First-principles data

tetragonal SnO (001) on cubic Rb$_3$AuO (100) | r2SCAN+rVV10 | work of separation: 0.605 J/m² | shortest distance across: 2.02 Å | interface dipole: 2.73 eV
HoReB4 (Pbam) | r2SCAN | reflectance (450 nm): 42 % | reflectance (550 nm): 44 % | reflectance (633 nm): 44 % | reflectance (650 nm): 45 %
Ta$_2$VW$_5$ (I4/mmm) | r2SCAN | shear modulus: 102 GPa | Young's modulus: 272 GPa | Poisson ratio: 0.33 | density: 17.3 g/cm³ | hydrostatic bulk modulus: 274 GPa | universal anisotropy index: 0.13
Sn2Bi (Fmmm) | r2SCAN+rVV10 (remark: elastically unstable) | elastic constant (C11): 128 GPa | elastic constant (C12): 10.6 GPa | elastic constant (C13): 9.6 GPa | elastic constant (C22): 101 GPa | elastic constant (C23): 50.5 GPa | elastic constant (C33): 103 GPa
YbBr2 (Pbcn) | r2SCAN+rVV10 (remark: without LO-TO splitting) | highest zone-center phonon frequency: 160 cm⁻¹
Ti$_3$TaC$_2$ (R-3m) | r2SCAN | field gradient Vzz (Ti): 0.79 ×10²¹ V/m² | field gradient's asymmetry (Ti): 0.52 | quadrupole coupling size (Ti): 4.72 MHz | highest NQR line (Ti): 0.984 MHz | field gradient Vzz (Ta): -2.18 ×10²¹ V/m² | field gradient's asymmetry (Ta): 0.00
β-lutetium pyrosilicate | HSE06 | lattice constant a: 6.763 Å | lattice constant b: 8.872 Å | lattice constant c: 4.732 Å | β of the conventional cell: 102.1 ° [measured: a = 6.762, b = 8.835, c = 4.711 Å (293 K, X-ray diffraction, on the paper's own axes)]
Tl3AsO4 (P63) | HSE06 | computed band gap: 3.38 eV